{"formula": "Cu2FeS4Si", "sg": "I-42m, No. 121", "case": "at 600 K", "xc": "DFT-r2SCAN", "frequency below which heat is carried (50%) [cm-1]": 42, "frequency below which heat is carried (90%) [cm-1]": 78}
{"formula": "amorphous Ge25As44Se31 (at.%)", "xc": "DFT-r2SCAN", "remark": "a learned potential made the glass", "static dielectric constant": 13.675}
{"formula": "FrCuMgSe2", "sg": "Cmme", "xc": "r2SCAN+rVV10", "nearest neighbours (Cu–Se) [Å]": 2.27, "nearest neighbours (Mg–Se) [Å]": 2.59, "nearest neighbours (Fr–Se) [Å]": 3.71}
{"formula": "Sc2Nb3Ge4", "sg": "Pnma", "case": "(100) surface, ending in 2 Sc over Ge", "xc": "DFT-r2SCAN", "tensile surface stress averaged over directions [N/m]": 1.3}
{"formula": "BiGeS5Sr2", "sg": "Cmc21, No. 36", "xc": "r2SCAN+rVV10", "electrons per atom (filled shells, Bi 6s)": 2.0, "band centre from the Fermi level (filled shells, Bi 6s) [eV]": -11.61, "electrons per atom (filled shells, Bi 6p)": 2.2, "electrons per atom (filled shells, Ge 4s)": 1.5, "band centre from the Fermi level (filled shells, Ge 4s) [eV]": -9.53, "electrons per atom (filled shells, Ge 4p)": 2.2}
{"formula": "CuNb3O8", "sg": "P21/c, No. 14", "case": "O vacancy, site 4e at 0.15 0.07 0.45, in the growth that favours it most", "xc": "r2SCAN with HSE06 band edges", "remark": "further charges may be stable", "formation energy with Fermi level at valence band top (charge +2) [eV]": 1.78, "formation energy with Fermi level at valence band top (charge 0) [eV]": 3.73, "formation energy with Fermi level at valence band top (charge -2) [eV]": 6.57}
{"formula": "TiTaPtAl5", "sg": "Pmm2", "xc": "r2SCAN+rVV10", "formation energy [eV/atom]": -0.51}
{"formula": "Tl3Sr2BiO8", "sg": "R3m", "xc": "r2SCAN shifted to the HSE06 gap", "refractive index at long wavelengths": 2.21, "electronic permittivity": 4.86, "refractive index at 589 nm": 2.39, "birefringence at long wavelengths": 0.046, "birefringence at 589 nm": 0.033, "onset of direct absorption at 1 per μm [eV]": 2.45}
{"formula": "Ga2SrZn2", "sg": "I4/mmm, No. 139", "xc": "DFT-r2SCAN", "interband ε2 (0.5 eV)": 26, "interband ε2 (0.75 eV)": 20, "interband ε2 (1 eV)": 18, "interband ε2 (1.25 eV)": 24, "interband ε2 (1.5 eV)": 33, "interband ε2 (2 eV)": 11}
{"formula": "vanadium(V) oxide", "sg": "P-1, No. 2", "case": "at 3 GPa", "xc": "DFT (LDA)", "volume [Å³/atom]": 11.3, "experiment": "V2O5 (Pmmn) at ambient pressure: volume = 12.65 Å³/atom (diffraction)"}
{"formula": "amorphous Si0.67Zr0.17Al0.09Mg0.07O1.19N0.46", "xc": "r2SCAN+rVV10", "remark": "a learned potential made the glass", "harmonic heat capacity (500 K) [J/(g K)]": 0.835, "harmonic heat capacity (600 K) [J/(g K)]": 0.885}
{"formula": "CrB-type calcium monosilicide", "xc": "DFT-r2SCAN", "resistivity at 300 K (a) [μΩ cm]": 41, "resistivity at 300 K (b) [μΩ cm]": 69, "resistivity at 300 K (c) [μΩ cm]": 24, "experiment": "resistivity = 61.8 μΩ cm (CrB type, 300 K, four-point van der Pauw)"}
{"formula": "amorphous Ti64Y36 oxide", "xc": "r2SCAN+rVV10", "remark": "a learned potential made the glass", "harmonic heat capacity (100 K) [J/(g K)]": 0.215, "harmonic heat capacity (150 K) [J/(g K)]": 0.343, "harmonic heat capacity (200 K) [J/(g K)]": 0.444, "harmonic heat capacity (250 K) [J/(g K)]": 0.518, "harmonic heat capacity (300 K) [J/(g K)]": 0.573, "harmonic heat capacity (400 K) [J/(g K)]": 0.642}
{"formula": "In3Sb3Zr10", "sg": "P-62m, No. 189", "xc": "DFT-r2SCAN", "shear modulus [GPa]": 55.0, "Young's modulus [GPa]": 141, "Poisson ratio": 0.29, "density [g/cm³]": 7.42, "hydrostatic bulk modulus [GPa]": 109, "universal anisotropy index": 0.33}
{"formula": "sodium gallium hydride", "sg": "Cmcm, No. 63", "xc": "DFT-r2SCAN", "mean on site force constant (Na) [N/m]": 25, "mean on site force constant (Ga) [N/m]": 282, "mean on site force constant (H) [N/m]": 85}
{"formula": "SrCuMnTe3", "sg": "P21/m", "xc": "r2SCAN+rVV10", "electrons per atom (filled shells, Te 5p)": 4.9, "band centre from the Fermi level (filled shells, Te 5p) [eV]": -2.64}